Benchmark for 1T-SnS2

### Lattice constant c
| source | value | notes |
|---|---|---|
| HSE06 | 6.786 Å | calculated |
| HSEsol | 6.216 Å | calculated |
| revPBE+D3 | 5.62 Å | calculated |
| PBE | 6.976 Å | calculated |
| LDA | 5.699 Å | calculated |
| PBEsol | 6.071 Å | calculated |
| r2SCAN+D3(BJ) | 5.945 Å | calculated |
| PBE0 | 6.807 Å | calculated |
| r2SCAN | 6.275 Å | calculated |
| optB86b-vdW | 5.893 Å | calculated |
| OFR2 | 6.103 Å | calculated |
| PBE+D3(BJ) | 5.797 Å | calculated |
| LAK | 6.129 Å | calculated |
| r2SCAN0 | 6.299 Å | calculated |
| experiment | 5.868 Å | berndtite C6 |

### Heat capacity at 300 K
| source | value | notes |
|---|---|---|
| r2SCAN+rVV10 | 68.1 J/(K mol SnS2) | calculated |
| experiment | 70.12 J/(mol K) | heat capacity, 298 K |

### Cohesive energy
| source | value | notes |
|---|---|---|
| the RPA on formation and cohesion (on PBEsol's orbitals) | 3.33 eV/atom | calculated |
| RPA, on the r2SCAN+rVV10 structure | 3.46 eV/atom | calculated |
| r2SCAN+rVV10 | 3.73 eV/atom | calculated |
| diffusion Monte Carlo, on the r2SCAN+rVV10 structure | 3.62 eV/atom | calculated |
| the RPA on formation and cohesion (on r2SCAN's orbitals) | 3.46 eV/atom | calculated |
| AFQMC, on the r2SCAN+rVV10 structure | 3.65 eV/atom | calculated |
| AFQMC on cohesion (with the RPA's size correction) | 3.652 eV/atom | calculated |
| r2SCAN | 3.55 eV/atom | calculated |
| experiment | 3.49 eV per atom | heats of formation |

### Formation energy
| source | value | notes |
|---|---|---|
| BEEF-vdW, with its ensemble's spread | -0.389 eV/atom | calculated |
| vdW-DF-cx | -0.447 eV/atom | calculated |
| PET-MAD-S 1.6+D3(BJ) (machine-learned potential) | -0.601 eV/atom | calculated |
| r2SCAN, corrected for spin-orbit coupling | -0.486 eV/atom | calculated |
| HSE06 | -0.436 eV/atom | calculated |
| PET-OMAD-S+D3(BJ) (machine-learned potential) | -0.595 eV/atom | calculated |
| PBEsol | -0.424 eV/atom | calculated |
| r2SCAN | -0.492 eV/atom | calculated |
| BEEF-vdW | -0.389 eV/atom | calculated |
| vdW-DF3-opt2 | -0.44 eV/atom | calculated |
| PBE | -0.385 eV/atom | calculated |
| PBE0 | -0.44 eV/atom | calculated |
| r2SCAN+D3(BJ)-ATM | -0.588 eV/atom | calculated |
| LDA | -0.499 eV/atom | calculated |
| experiment | -167 kJ/mol, or -0.577 eV/atom | formation enthalpy, 298 K |
| experiment | -36.7 kcal/mol, or -0.53 eV/atom | formation enthalpy, 298 K |
| experiment | -40 kcal/mol, or -0.578 eV/atom | formation enthalpy, 298 K |
| experiment | -153.6 kJ/mol, or -0.5307 eV/atom | formation enthalpy, hexagonal, 298.15 K |

### Bulk modulus
| source | value | notes |
|---|---|---|
| BEEF-vdW, Reuss's bound, as under hydrostatic pressure | 15.6 GPa | calculated |
| rVV10 | 36.9 GPa | calculated |
| PBE+D3(BJ) | 35.79 GPa | calculated |
| optB88-vdW | 37.16 GPa | calculated |
| vdW-DF-cx, under hydrostatic pressure | 22.9 GPa | calculated |
| PBE0 | 17.8 GPa | calculated |
| vdW-DF2, Reuss's bound, as under hydrostatic pressure | 21.7 GPa | calculated |
| r2SCAN+D4 | 33.7 GPa | calculated |
| HSEsol | 24.2 GPa | calculated |
| r2SCAN | 25 GPa | calculated |
| vdW-DF-C09 | 41.28 GPa | calculated |
| HSEsol, Reuss's bound, as under hydrostatic pressure | 9.13 GPa | calculated |
| r2SCAN+D4, Reuss's bound, as under hydrostatic pressure | 22.8 GPa | calculated |
| LDA | 41.81 GPa | calculated |
| experiment | 29 GPa | berndtite, single crystal, isothermal, linear P-V fit to 5 GPa, static compression |
| experiment | 27.9 GPa | - |

### Static dielectric constant
| source | value | notes |
|---|---|---|
| r2SCAN+rVV10 | 13.1 | calculated |
| r2SCAN0 | 11.4 | calculated |
| r2SCAN+D4 | 13 | calculated |
| HSE06 | 11 | calculated |
| PBE | 12 | calculated |
| HSEsol | 12 | calculated |
| PBE0 | 10.9 | calculated |
| r2SCAN | 12.3 | calculated |
| HSE06+D3 | 13.3 | calculated |
| LDA | 16.1 | calculated |
| PBE+D3 | 15.4 | calculated |
| PBEsol | 14.1 | calculated |
| PBE+D3(BJ) | 15.4 | calculated |
| r2SCAN+D3 | 13.1 | calculated |
| experiment | 17.8 | in the basal plane, infrared reflectivity |

### Direct gap
| source | value | notes |
|---|---|---|
| optB86b-vdW | 1.64 eV | calculated |
| sX-LDA | 2.45 eV | calculated |
| r2SCANh, on the r2SCAN+rVV10 structure | 2.78 eV | calculated |
| GW (G0W0 from LDA) | 2.57 eV | calculated |
| GW (G0W0 from r2SCAN) | 2.98 eV | calculated |
| PBE | 1.70 eV | calculated |
| HSE06 with spin-orbit coupling, on the r2SCAN+rVV10 structure | 2.74 eV | calculated |
| r2SCAN | 2.19 eV | calculated |
| PBEsol | 1.60 eV | calculated |
| SCAN | 2.08 eV | calculated |
| GW (G0W0 from PBEsol) | 2.44 eV | calculated |
| GW (G0W0 from PBE) | 2.50 eV | calculated |
| PBE0 | 3.40 eV | calculated |
| DD-RSH-CAM with spin-orbit coupling, on the r2SCAN+rVV10 structure | 3.13 eV | calculated |
| experiment | 2.88 eV | smallest direct gap, CdI2 type, single crystal, forbidden direct transitions, optical absorption |

### Highest zone-center phonon (calculated without LO-TO splitting)
| source | value | notes |
|---|---|---|
| optB88-vdW | 323 cm⁻¹ | calculated |
| BEEF-vdW | 328 cm⁻¹ | calculated |
| LAK | 338 cm⁻¹ | calculated |
| rev-vdW-DF2 | 328.4 cm⁻¹ | calculated |
| r2SCAN | 345 cm⁻¹ | calculated |
| LDA | 337 cm⁻¹ | calculated |
| PET-OMat, harmonic, on a structure that the potential relaxed and DFT didn't | 341 cm⁻¹ | calculated |
| PBEsol+D3 | 338.3 cm⁻¹ | calculated |
| SCAN | 343 cm⁻¹ | calculated |
| PBEsol | 339 cm⁻¹ | calculated |
| PBE0 | 356 cm⁻¹ | calculated |
| r2SCANh | 350 cm⁻¹ | calculated |
| optB86b-vdW | 330 cm⁻¹ | calculated |
| rVV10 | 313.4 cm⁻¹ | calculated |
| experiment | 339 cm⁻¹ | single crystal, room-temperature far-infrared reflectivity |